Computed values

| Crystal | Space group | System | measured | Functional | Result |
|---|---|---|---|---|---|
| Li5Cu3 | P4/mmm | - | - | PBEsol | lowest zone-center optical phonon frequency (negative if imaginary) 30.94 1/cm; ab-plane electron-phonon resistivity at 300 K 6.645 μΩ·cm; phonon-induced electrical resistivity in the c direction at 300 K 15.53 μΩ·cm; electron-phonon interaction constant lambda 0.373; electronic mean free path at T = 300 K 10.95 nm |
| ordered ZnS0.5Se0.25Te0.25 | Amm2 | - | - | r²SCAN | lowest zone-center optical phonon frequency (negative if imaginary) 50.38 1/cm |
| ordered Ge0.125Si0.875 | Cm | (001)-plane biaxial strain: -2.4%, cell clamped out of plane | - | HSE06 | lowest zone-center optical phonon frequency (negative if imaginary) 90.64 1/cm |
| LiTaO2 | P63/mmc | - | - | MACE-MPA-0 (machine-learned potential) | lowest zone-center optical phonon frequency (negative if imaginary) 57.96 1/cm |
| Zr3Mo3N4 | R32 | - | - | PET-OMAD-S (machine-learned potential) | lowest zone-center optical phonon frequency (negative if imaginary) 135.5 1/cm |
| Hf2ZrSiSe8 | P-42m | - | - | PBEsol | lowest zone-center optical phonon frequency (negative if imaginary) 36.17 1/cm; strong optical absorption onset E_onset at 10 μm⁻¹ 0.747 eV; optical reflectivity at a wavelength of 589 nm 40.54 %; optical constant n at 589 nm 3.856; k (589 nm) 1.536; optical constant n at 193 nm 1.459 |
| tetradymite (Bi2Te2S) | - | strained +2.4% in shear between [11-20] and [0001] | - | rev-vdW-DF2 | lowest zone-center optical phonon frequency (negative if imaginary) 37.51 1/cm |
| YPdAs | P63mc | - | - | PET-OMAD-S (machine-learned potential) | lowest zone-center optical phonon frequency (negative if imaginary) 71.89 1/cm |
| CaLaAgSe3 | P21/m | - | - | r²SCAN | lowest zone-center optical phonon frequency (negative if imaginary) 46.35 1/cm; directionally averaged lattice thermal conductivity κ_L at 300 K 1.367 W/(m·K); average κ_L at 300 K (isotopically pure) 1.376 W/(m·K) |
| Y3RuZn2 | P4/mmm | - | - | PBEsol | lowest zone-center optical phonon frequency (negative if imaginary) 72.95 1/cm |
| ordered In0.8Ga0.2P0.8As0.2 | I-4m2 | under 0.5 GPa | - | PET-OMat-S (machine-learned potential) | lowest zone-center optical phonon frequency (negative if imaginary) 47.73 1/cm |
| ordered CuIn0.5Ga0.5Se0.5Te1.5 | P1 | under 6 GPa | - | HSE06 | lowest zone-center optical phonon frequency (negative if imaginary) 45.08 1/cm |
| SrAuBi | I41md | - | - | PET-OMat-S (machine-learned potential) | lowest zone-center optical phonon frequency (negative if imaginary) 18.64 1/cm |
| RbBaBi | P63/mmc | - | - | MACE-MPA-0 (machine-learned potential) | lowest zone-center optical phonon frequency (negative if imaginary) 46.49 1/cm |
| CdSnSb2 | I-42d | +2.4% biaxial strain in the (100) plane | - | PET-MAD-S 1.6+D3(BJ) (machine-learned potential) | lowest zone-center optical phonon frequency (negative if imaginary) 40.90 1/cm |
| orthorhombic bismuth metasilicate | Cmc21 | strained +2.4% in shear between [001] and [010] | - | PBEsol | lowest zone-center optical phonon frequency (negative if imaginary) 60.31 1/cm; mean high-frequency relative permittivity 5.013; direction-averaged n(0) 2.239 |
| Cd2SiS4 | I-42m | +2% axial strain in the [100] direction | - | PBEsol | lowest zone-center optical phonon frequency (negative if imaginary) 62.77 1/cm; mean high-frequency relative permittivity 5.496; direction-averaged n(0) 2.344 |
| ordered Ba0.5Sr0.5SeO4 | R-3 | - | - | r²SCAN | lowest zone-center optical phonon frequency (negative if imaginary) 59.61 1/cm; mean high-frequency relative permittivity 2.805; direction-averaged n(0) 1.675; birefringence Δn (n_e − n_o) -0.035 |
| Mg2Hf4CN | P-3m1 | - | - | MACE-MPA-0 (machine-learned potential) | lowest zone-center optical phonon frequency (negative if imaginary) 22.51 1/cm |
| Ti2CAs | R-3m | - | - | PBEsol | lowest zone-center optical phonon frequency (negative if imaginary) 172.6 1/cm |
| Ag2In2SeS3 | C2 | +1.5% biaxial strain in the (001) plane | - | r²SCAN | lowest zone-center optical phonon frequency (negative if imaginary) 29.99 1/cm |
| Ti2CuAl3 | R-3m | +2.25% biaxial strain in the (11-20) plane, other dimensions held | - | MACE-MPA-0 (machine-learned potential) | lowest zone-center optical phonon frequency (negative if imaginary) 79.99 1/cm |
| γ-Ge3N4 | Fd-3m | -1.5% uniaxial strain along [111] | unstrained Ge3N4 (Fd-3m): refractive index = 2.4 (Brillouin scattering combined with laser ultrasonics) | PBEsol | lowest zone-center optical phonon frequency (negative if imaginary) 148.9 1/cm; mean high-frequency relative permittivity 6.847; direction-averaged n(0) 2.617; birefringence Δn (n_e − n_o) -0.031 |
| Zr2CSi | P63/mmc | - | - | r²SCAN | lowest zone-center optical phonon frequency (negative if imaginary) 82.85 1/cm |
| V2TaSn | Cmcm | - | - | r²SCAN | lowest zone-center optical phonon frequency (negative if imaginary) 88.58 1/cm |
| LiCo2GaO4 | I-42m | - | - | PBEsol | lowest zone-center optical phonon frequency (negative if imaginary) 118.6 1/cm |
| ordered AlP0.25As0.5Sb0.25 | R3m | under 6 GPa | - | r²SCAN | lowest zone-center optical phonon frequency (negative if imaginary) 47.61 1/cm; directionally averaged lattice thermal conductivity κ_L at 300 K 31.79 W/(m·K); 300 K lattice thermal conductivity (LTC) transverse to the c axis 38.56 W/(m·K); average κ_L at 300 K (isotopically pure) 32.07 W/(m·K) |
| NdCuP2 | I-4m2 | - | - | PET-OMat-S (machine-learned potential) | lowest zone-center optical phonon frequency (negative if imaginary) 94.83 1/cm |
| ZrFeRhGa | F-43m | ε_biax = -0.75% in the (001) plane | - | MACE-MPA-0 (machine-learned potential) | lowest zone-center optical phonon frequency (negative if imaginary) 154.5 1/cm |
| Pt2Cu5Ni | I4/mmm | - | - | r²SCAN | lowest zone-center optical phonon frequency (negative if imaginary) 66.12 1/cm |
| Fr2LuAgBr6 | Fm-3m | +1.5% [110] uniaxial strain, lateral dimensions fixed | - | r²SCAN | lowest zone-center optical phonon frequency (negative if imaginary) 23.13 1/cm; mean high-frequency relative permittivity 3.400; direction-averaged n(0) 1.844 |
| Rh3Ga2Al | P4/mmm | - | - | HSE06 | lowest zone-center optical phonon frequency (negative if imaginary) 88.40 1/cm |